PBE gives Cd3Pb2Se4Te (Cm, No. 8) a ΔEf of -0.47 eV atom⁻¹. r2SCAN predicts that NiRhAl2 (P4/mmm, No. 123) (remark: without LO-TO splitting) has a highest Γ-point phonon frequency of 408 1/cm. r2SCAN gives Li2YbPb (Fm-3m, No. 225) a density of 7.82 g/cm3, an energy relative to competing phases of -7 meV per atom, a cohesive energy per atom of 2.47 eV atom⁻¹ and a D(EF) of 0.14 per eV per atom. HSE06+D3 gives TlAlSe2 (I4/mcm, No. 140) a ΔEf of -0.84 eV atom⁻¹. LDA gives a two-dimensional (2D) nanosheet of germanium(II) sulfide (R3m, No. 160) (3 ML) a cleavage energy of 1.25 J/m². PBEsol gives Ga3P2As (I-4m2, No. 119) (remark: without LO-TO splitting) a highest Γ-point phonon frequency of 362 1/cm. HSE06@PBE predicts that SrGaSiH (P3m1) (+3.6% biaxial strain in the (0001) plane, other dimensions held) has a calculated energy band gap of 0.73 eV. PBE predicts that silver selenogallate (Pna21, No. 33) has a net spin moment of 0.00 μB/atom. PET-OMat-S (machine-learned potential) gives TiW3Al2C2 (P3m1, No. 156) a lowest q = 0 optical phonon frequency ν_opt (minus sign if imaginary) of 58.14 1/cm. PBEsol predicts that NbAsP (Cm, No. 8) has a bulk modulus of 152 GPa. WC predicts that NaNCO (R3m, No. 160) (+2.4% (0001) biaxial strain, out-of-plane dimension fixed) has a total energy per atom referenced to zero strain of 1.599 meV per atom and a half-trace of the in-plane stress tensor (compression negative) of 0.961 GPa. PBE predicts that Si4B2O11 (P-4m2, No. 115) has a net spin moment of 0.00 μB/atom. PET-OMAD-S (machine-learned potential) predicts that RbKBr2 (P4/mmm, No. 123) has a speed of sound (shear waves, polycrystal) of 1.531 km s⁻¹ and a ΘD (elastic) of 151.4 K. r2SCAN gives YbCuAs (P-62m, No. 189) a bulk modulus of 82 GPa. As measured, HgGa2S4 (I-4) has a volume of 22.21 Å³/atom (diffraction). r²SCAN+rVV10 predicts that defect chalcopyrite mercury gallium sulfide has an atomic volume of 22.4 A^3/atom. HSE06@PBE predicts that orthorhombic silicon(IV) sulfide (biaxially strained by -1.2% in the (100) plane) has a calculated lowest direct bandgap of 4.073 eV.